C5H12Cl2N2Pd (P212121, No. 19), P = 3 GPa by r2SCAN+rVV10 → lattice parameter a 6.837 Å, unit-cell edge length b 9.495 Å, length of lattice vector c 11.50 Å, crystal density 2.470 g/cm3, mean nearest-neighbor separation 1.224 Å, d_min(Cl–first shell) 2.191 Å [measured: C5H12Cl2N2Pd (P212121): a = 7.213, b = 10.595, c = 11.664 Å (150 K, diffraction, on the paper's own axes)]
intermetallic Ag7Cu3 (C2/m, No. 12), P = 8 GPa by r²SCAN → lattice parameter a 9.385 Å, unit-cell edge length b 2.831 Å, length of lattice vector c 11.13 Å, crystal density 10.71 g/cm3, mean nearest-neighbor separation 2.630 Å, d_min(Ag–first shell) 2.567 Å
rock-salt ytterbium(II) sulfide (Fm-3m, No. 225) by r2SCAN+D4 → lattice parameter a 5.534 Å [measured: a = 5.677 Å]
intermetallic Ni3InAl2, film, in (110) orientation,, ~8 Å thick, indexed on the ordered crystal's axes by GGA-PBEsol → lattice parameter a 4.134 Å, unit-cell edge length b 8.979 Å, mean nearest-neighbor separation 2.446 Å, vertical distance between the top and bottom atoms 6.777 Å
intermetallic LaInGaSn (Pmmm, No. 47) by r²SCAN → lattice parameter a 4.515 Å, unit-cell edge length b 4.629 Å, length of lattice vector c 4.901 Å, crystal density 7.168 g/cm3, mean nearest-neighbor separation 3.233 Å
cesium thallium selenide CsTlSe (C2/m, No. 12) by r²SCAN → lattice parameter a 13.02 Å, unit-cell edge length b 4.870 Å, length of lattice vector c 8.295 Å, crystal density 5.484 g/cm3, mean nearest-neighbor separation 3.167 Å, lattice angle β of the conventional cell 106.6 deg
Sn4ZrS4Se6 (P3m1, No. 156) by r2SCAN+D3(BJ) → lattice parameter a 3.756 Å, length of lattice vector c 30.50 Å
RuGe2 (C2/m), at 20 GPa by r²SCAN → lattice parameter a 8.773 Å, unit-cell edge length b 2.961 Å, length of lattice vector c 7.433 Å, crystal density 9.689 g/cm3, mean nearest-neighbor separation 2.414 Å, d_min(Ru–first shell) 2.432 Å
SnGe4Se5 (Immm), +1% uniaxial strain along [001] by r²SCAN → lattice parameter a 4.003 Å, unit-cell edge length b 5.709 Å, length of lattice vector c 20.42 Å, crystal density 5.723 g/cm3, mean nearest-neighbor separation 2.788 Å, d_min(Se–first shell) 2.762 Å
indium(II) sulfide (InS) (Pnnm, No. 58), Te replacing In (Te_In), site fraction 1/16 by r²SCAN → lattice parameter a 4.614 Å, unit-cell edge length b 10.72 Å, length of lattice vector c 4.057 Å, mean dopant–neighbour distance over the 4 closest atoms 2.830 Å, volume change per atom 0.992 %
TiNiCu4Al2 (Pmmm), -1% biaxial strain in the (010) plane by r²SCAN → lattice parameter a 3.429 Å, unit-cell edge length b 5.382 Å, length of lattice vector c 5.449 Å, crystal density 6.848 g/cm3, mean nearest-neighbor separation 2.554 Å, d_min(Cu–first shell) 2.537 Å
berthierite (FeSb2S4) (Pnma, No. 62) by revPBE+D3 (remark: D3 may have made this false) → lattice parameter a 11.088 Å, unit-cell edge length b 3.740 Å, length of lattice vector c 13.437 Å [measured: a = 11.401, b = 3.758, c = 14.148 Å (diffraction, on the paper's own axes)]
GdScO3 (Pnma), +2% uniaxial strain along [100] by GGA-PBEsol → lattice parameter a 5.830 Å, unit-cell edge length b 7.843 Å, length of lattice vector c 5.414 Å, crystal density 6.713 g/cm3, mean nearest-neighbor separation 2.117 Å, d_min(Sc–first shell) 2.083 Å [measured: GdScO3 (Pnma): a = 5.745, b = 7.929, c = 5.481 Å (diffraction, on the paper's own axes); unstrained GdScO3 (perovskite, Pnma): density 6.638 g/cm³ (from unit-cell volume)]
titanium manganese germanide Ti7MnGe4 (C2/m, No. 12), ε_biax = -0.8% in the (001) plane by GGA-PBEsol → lattice parameter a 5.038 Å, unit-cell edge length b 13.97 Å, length of lattice vector c 5.107 Å, crystal density 6.307 g/cm3, mean nearest-neighbor separation 2.536 Å, d_min(Mn–first shell) 2.513 Å
AlIn4P4As (I-4m2, No. 119), Zn replacing In (Zn_In) (next to 4 P), 5% Zn doping by r²SCAN → lattice parameter a 4.117 Å, length of lattice vector c 29.32 Å, mean dopant–neighbour distance over the 4 closest atoms 2.399 Å, volume change per atom -1.043 %
CsBrF2 (Pnnm, No. 58) by r²SCAN → lattice parameter a 5.871 Å, unit-cell edge length b 7.702 Å, length of lattice vector c 4.917 Å, crystal density 3.746 g/cm3, mean nearest-neighbor separation 2.246 Å, d_min(F–first shell) 1.973 Å
intermetallic W6PtNi (P4/mmm, No. 123) by r²SCAN → lattice parameter a 3.937 Å, length of lattice vector c 7.789 Å
MgCd4Se5 (R3m), +1.2% biaxial strain in the (0001) plane by HSE → lattice parameter a 4.372 Å, length of lattice vector c 52.32 Å, crystal density 4.998 g/cm3, mean nearest-neighbor separation 2.644 Å, d_min(Se–first shell) 2.580 Å, longest center-to-vertex distance in the Se coordination polyhedron 2.670 Å
pre-perovskite lead(II) titanate (I4/m, No. 87), uniaxial strain ∥ [001]: -1.2% by r²SCAN → lattice parameter a 12.54 Å, length of lattice vector c 3.744 Å, crystal density 6.839 g/cm3, mean nearest-neighbor separation 1.917 Å, d_min(Pb–first shell) 2.239 Å, longest center-to-vertex distance in the Pb coordination polyhedron 2.585 Å [measured: unstrained PbTiO3 (I4/m): a = 12.385, c = 3.82 Å (293 K, synchrotron powder diffraction); unstrained PbTiO3 (tetragonal, P4mm): density 7.95 g/cm³ (single crystal, 293 K)]
AuCuO (P21/m), -1% biaxial strain in the (100) plane by HSE → lattice parameter a 4.646 Å, unit-cell edge length b 6.352 Å, length of lattice vector c 6.238 Å, crystal density 9.986 g/cm3, mean nearest-neighbor separation 1.926 Å, d_min(O–first shell) 1.860 Å
intermetallic AgCuGa4 (P4/mmm, No. 123) by r²SCAN → lattice parameter a 4.068 Å, crystal density 7.130 g/cm3, mean nearest-neighbor separation 2.514 Å
zinc orthogermanate (Zn2GeO4) (R-3, No. 148) by AM05 → lattice parameter a 14.292 Å, length of lattice vector c 9.526 Å [measured: a = 14.19, c = 9.46 Å (R-3)]
GeS2 (P42/nmc), +2% uniaxial strain along [001] by HSE06+D3 → lattice parameter a 3.470 Å, length of lattice vector c 11.69 Å, crystal density 3.227 g/cm3, mean nearest-neighbor separation 2.229 Å, d_min(S–first shell) 2.229 Å, longest center-to-vertex distance in the S coordination polyhedron 2.229 Å [measured: unstrained GeS2 (P42/nmc): a = 3.469, c = 10.975 Å (powder, Rietveld refinement); unstrained GeS2 (orthorhombic, Fdd2): density 2.94 g/cm³ (287 K)]
intermetallic SrCaAu2Ga2 (P-3m1, No. 164) by r²SCAN → lattice parameter a 4.574 Å, length of lattice vector c 7.670 Å, crystal density 7.900 g/cm3, mean nearest-neighbor separation 2.850 Å, d_min(Au–first shell) 2.641 Å, longest center-to-vertex distance in the Au coordination polyhedron 2.641 Å